Simulation summary

At the r²SCAN level, cubic Al1 Cr6 Ge1 (Pm-3) shows an E_f of 0.03 eV atom⁻¹.
According to HSE, monoclinic indium sulfide (Cm) has a calculated minimum direct band gap of 1.925 eV. As measured, In2S3 (β, I41/amd) has a smallest direct gap of 2.03 eV (300 K, optical).
According to HSE06+D3, monoclinic In2 Se1 Te1 (Cm) (+3% strain applied along the [010] axis) has a calculated minimum direct band gap of 1.437 eV, an E_strained − E_unstrained of 3.785 meV per atom and an axial stress under uniaxial loading (tensile positive) of 1.276 GPa.
At the r2SCAN+rVV10 level, Rb2Cd3SnP4 (Cm) shows a Fermi-level DOS projected onto Cd 4d orbitals (per eV per Cd atom) of 0.005, a Fermi-level DOS projected onto Sn 5s orbitals (per eV per Sn atom) of 0.017, a Fermi-level DOS projected onto Sn 5p orbitals (per eV per Sn atom) of 0.011 and a Fermi-level DOS projected onto P 3p orbitals (per eV per P atom) of 0.071.
According to r2SCAN+U with the gap of HSE06, with independent particles, rhombohedral nickel(III) oxide (R-3) has an extinction coefficient k of the film at 365 nm of 1.67 and a film RI at 365 nm of 2.77.
At the r²SCAN level, La3Al4 (Cmcm) shows a Bader partial charge averaged over La sites of 1.13 e and a Bader partial charge averaged over Al sites of -0.85 e.
At the r2SCAN+SOC level, Pt2Au13 (P-1) shows a density of states within about 0.4 eV of the Fermi energy of 0.317 states/eV per atom.
At the r2SCAN+rVV10 level, monoclinic Ge3 S4 Sn1 (Pm) shows a K/G of 1.33, a P-wave velocity V_P of 3.76 km/s, a transverse wave speed c_T of 2.30 km/s, a mean sound velocity v_m of 2.54 km/s, a Debye temperature of 270 K and a κ_min of 0.59 W/(m K).
At the r²SCAN level, a neutral vacant gallium site (Va_{Ga}) in hexagonal Ga1 Pt2 Si2 (P6_3/mmc) shows a change in total cell magnetization due to one vacancy of 0.00 μB.
At the r²SCAN level, tetragonal Sr-122 (I4/mmm) shows an AFM–PM transition temperature T_N of 264 K, a T_MFA of 446 K, a θ_CW of -892 K, a spin wave (SW) bandwidth W_SW of 332 meV, a speed of the fastest magnons of 93 km/s and a minimum magnon velocity v_min of 36 km/s. Measurements on it find a Néel temperature of 205 K (where the crystal also becomes orthorhombic, by neutron diffraction, on a powder).
At the r2SCAN + SOC level, hole transport in monoclinic Au1 K1 O8 S2 (C2/c) (remark: The holes are so heavy that they may hop rather than move in bands, which the calculation assumes) shows a Seebeck coefficient at 600 K and a carrier concentration of 1e+18 cm⁻³ of 778 uV/K, a Seebeck coefficient at 600 K and a carrier concentration of 1e+19 cm⁻³ of 579 uV/K, a Seebeck coefficient at 600 K and a carrier concentration of 1e+20 cm⁻³ of 381 uV/K and a Seebeck coefficient at 600 K and a carrier concentration of 1e+21 cm⁻³ of 177 uV/K.
At the HSE level, the fluorine–yttrium complex (F_{O}–Y_{Zr}) in tetragonal zirconium silicate (I4_1/amd) (remark: the host may rearrange around F_O–Y_Zr(-2); shallow levels aren't counted) shows a lowest stable charge state of -2 e.
At the r2SCAN+rVV10 level, amorphous Se60S29Ag11 (remark: a learned potential made the glass) shows a mass density of 4.248 g/cc, a Young's modulus of 16.498 GPa, an average coordination number of 2.506, a mean bond distance of 2.406 Å and a formation energy per atom of 0.102 eV atom⁻¹.
According to r²SCAN, a (100)-oriented surface of orthorhombic La2 Pd1 Pt1 (Amm2) (outermost layer LaPt, subsurface LaPd) has an E_vac − E_F of 2.96 eV.
According to r²SCAN, monoclinic In3 Zr7 (C2/m) has an Im ε_inter at ħω = 0.5 eV of 91, an Im ε_inter at ħω = 0.75 eV of 57, an Im ε_inter at ħω = 1 eV of 40, an Im ε_inter at ħω = 1.25 eV of 31, an Im ε_inter at ħω = 1.5 eV of 29 and an Im ε_inter at ħω = 2 eV of 21.
At the r²SCAN level, cubic lanthanum titanium trioxide (Pm-3m) (at 8 GPa) shows an a of 3.887 Å, a ρ of 6.637 g/cc, an average nearest-neighbor distance of 2.105 Å, a shortest O–neighbor distance in the first coordination shell of 1.944 Å, a d_max from O to its first coordination shell of 1.944 Å and a relative volume change of -3.661 %. As measured, LaTiO3 (Pm-3m) at ambient pressure has a = 3.92 Å (diffraction).
According to r2SCAN+rVV10, cubic Laves phase HfMo2(110) on top of MAX-phase V2GaC(0001) has an interface separation energy of 4.59 J m⁻², a shortest film–substrate distance of 2.56 Å and a contact potential difference Φ(HfMo2) − Φ(V2GaC) of -0.80 eV.
According to rVV10, Te4O9 (R-3) has a cell volume per atom of 14.5 Å³ per atom. In experiments on it, the volume is 13.97 Å³/atom (diffraction).
According to r²SCAN, triclinic O8 Sr2 Ti2 Zr1 (P1) has a ρ of 4.98 g/cc and an atomization energy per atom of 6.67 eV atom⁻¹.
At the r2SCAN+rVV10 shifted to the HSE06 gap level, tetragonal As2 O1 S1 Sr5 (P4/mmm) shows a calculated optical absorption onset relative to E_g of 0.04 eV, an E_onset (direct absorption, α = 10/μm) of 2.63 eV, a direct absorption coefficient at 589 nm of 2.5 per μm and an ideal solar conversion efficiency of a 0.5 micron thick PV cell without phonon-assisted absorption of 24.5 %.
At the r²SCAN level, rhombohedral Cs1 O8 P2 Tc1 (R-3) shows a 2p orbital population per O atom (occupied states) of 5.0 and a mean energy of the filled oxygen 2p states measured from the Fermi level of -3.81 eV.
At the r²SCAN level, wolframite-type gallium niobate shows a cell volume per atom of 10.6 Å³ per atom. When GaNbO4 (C2) is measured, the volume is 12.59 Å³/atom (diffraction).
At the r2SCAN+rVV10 level, 3R-tantalum carbosulfide shows a bare conduction-electron plasma energy E_p of 4.22 eV, a minimum Drude plasma frequency over polarization directions of 1.58 eV, a first (lowest) plasmon energy of 1.89 eV, a spectral width of the transmission window above the plasmon of 0.00 eV, a total solar absorptance of an opaque surface of 51 % and a visible light transmission (VLT) through a 10 nm film of 59 %.
According to r2SCAN+rVV10, monoclinic Cl4 O1 Tl1 W1 (C2/m) (remark: doubtful: the cells may be in different spin or electronic states, so their differences needn't come from the stated change) has a ρ of 5.686 g/cc, an average nearest-neighbor distance of 2.345 Å, an a of 11.99 Å, a cell parameter along the b axis of 3.788 Å, a cell parameter along the c axis of 7.436 Å and an angle β between the conventional lattice vectors a and c of 109.2 degrees.